First-principles data

triclinic Na$_2$S$_2$O$_7$ (P$\bar{1}$, no. 2); DFT (r2SCAN); shear modulus: 13 GPa; Young's modulus: 33 GPa
hexagonal RbGa$_3$(SeO$_3$)$_2$F$_6$ (P6$_3$mc, no. 186), at a temperature of 300 K; DFT (r2SCAN); frequency below which heat is carried (50%): 59 cm-1; frequency below which heat is carried (90%): 308 cm-1
tetragonal CaRuCoAs$_2$ (I$\bar{4}$m2, no. 119); hybrid DFT (HSE06) (remark: doubtful: it relaxed to a cell whose proportions differ from the given one's by over 8%); lowest optical phonon at the zone centre (negative if imaginary): 152.7 cm⁻¹
trigonal ordered W$_{0.25}$Mo$_{0.75}$Se$_{0.75}$Te$_{1.25}$ (P3m1, no. 156), biaxially strained by -1.5% in the (0001) plane; rev-vdW-DF2; volume: 22.9 Å³/atom
tetragonal TaMoN (P4/nmm, no. 129), pressurized to 3 GPa; PET-OMat-S (machine-learned potential); volume: 12.4 Å³/atom [experiment: TaMoN (P4/nmm) at ambient pressure: volume = 12.34 Å³/atom (diffraction)]
monoclinic Sr$_2$InRuO$_6$ (C2/m, no. 12); DFT (r2SCAN); nearest neighbours (Ru–O): 1.95 Å; nearest neighbours (In–O): 2.14 Å; nearest neighbours (Sr–O): 2.49 Å
hexagonal ScHTe (P$\bar{6}$m2, no. 187); hybrid DFT (HSE06); theoretical least direct gap: 1.19 eV; theoretical band gap with spin-orbit coupling: 1.09 eV; theoretical least direct gap with spin-orbit coupling: 1.11 eV
Zn4SiGeO8 (F-43m); r²SCAN+D3(BJ)-ATM; electron effective mass: 0.29 m_e
orthorhombic TiVIr$_2$ (Cmcm, no. 63); DFT (r2SCAN); field gradient Vzz (Ti): 2.16 ×10²¹ V/m²; field gradient's asymmetry (Ti): 0.19; quadrupole coupling size (Ti): 12.9 MHz; highest NQR line (Ti): 2.76 MHz; field gradient Vzz (V): -2.58 ×10²¹ V/m²; field gradient's asymmetry (V): 0.24
orthorhombic MgGaAlS$_4$ (Pnma, no. 62); DFT (r2SCAN); density: 3.06 g/cm³; energy above competing phases: -2 meV/atom; cohesive energy: 4.10 eV/atom
tetragonal Pt$_6$InAs (P4/mmm, no. 123); DFT (r2SCAN); elastic constant (C11): 244 GPa; elastic constant (C12): 207 GPa; elastic constant (C13): 199 GPa; elastic constant (C33): 261 GPa; elastic constant (C44): 59.7 GPa; elastic constant (C66): 36.3 GPa
orthorhombic AlVO$_3$ (Pnma, no. 62); r²SCAN+U shifted to the HSE06 gap; onset of direct absorption at 1 per μm: 3.43 eV; theoretical onset above band gap: 0.22 eV; onset of direct absorption at 10 per μm: 3.70 eV; direct absorption at 589 nm: 0.00 per μm; efficiency of an ideal solar cell 0.5 μm thick by direct absorption: 1.5 %